DFT results

Compound	Symmetry	Case	Functional	Mean atomic volume [A^3/atom]	experiment
MnFeB2 (manganese iron boride)	Pmc2_1, No. 26	-	DFT-PBEsol	7.9	-
TiSn3Sb5 (titanium tin antimonide)	Pm, No. 6	-	DFT-PBEsol	26.5	-
Sr3Sn2O7 (strontium tin oxide)	Cmcm, No. 63	-	DFT-r2SCAN	14.2	volume 14.12 Å³/atom (diffraction)
Ti3Mn5B2 (titanium manganese boride)	P4/mbm, No. 127	-	DFT-r2SCAN	11.9	-
Rb3CuSi4 (rubidium copper silicide)	Pmmn, No. 59	-	DFT-r2SCAN	30.8	-
GeHfO8Pb2	Cmm2, No. 35	-	DFT-r2SCAN	12.4	-
AsGa3InN3	Cm, No. 8	+3% equibiaxial strain in (010)	r²SCAN+D3(BJ)	15.1	-
NaScSn2O6 (sodium scandium tin oxide)	R3, No. 146	-	MACE-MPA-0 (machine-learned potential)	12.5	-
BeGe3O9Ti	C2/m, No. 12	-	DFT-HSE06	9.4	-
AgPbCl3 (silver lead chloride)	Pm, No. 6	-	SevenNet-0 (machine-learned potential)	34.0	-
Mn2Fe3Co5 intermetallic	P4/mmm, No. 123	at 12 GPa	MEAM (force field)	10.9	-
AuBiOS	Cmme	-	DFT-r2SCAN	18.5	-
Ca6SnO8	Fm-3m	-	DFT-HSE06	14.4	-
Ca5IrAu2 intermetallic	Pbam, No. 55	-	DFT-r2SCAN	26.8	-
S3Se2TeZr3	P3m1, No. 156	-	vdW-DF3-opt2	24.3	-
Ho4N2S3	C2/m, No. 12	-	DFT-r2SCAN	20.8	-
ordered PtIn0.5Ga0.5	P2_1/m, No. 11	-	DFT-r2SCAN	18.3	-
Pd2Al	I4/mmm	-	DFT-PBEsol	14.1	-
As5GaIn6Sb2	R3m, No. 160	-	PET-OMat-S (machine-learned potential)	30.8	-
LaTi0.75Y0.25O3	Pnma, No. 62	disordered solid solution	r²SCAN+U	13.3	-
Ga2TeS	R3m	-	r²SCAN+D3(BJ)	25.8	-
La3CmO4Cl4	Pmm2, No. 25	-	DFT-r2SCAN	19.3	-
TiZr3Nb2N6	P-6m2	-	r²SCAN+SOC	11.1	-
BCs3OS2	Pm, No. 6	-	DFT-PBEsol	44.7	-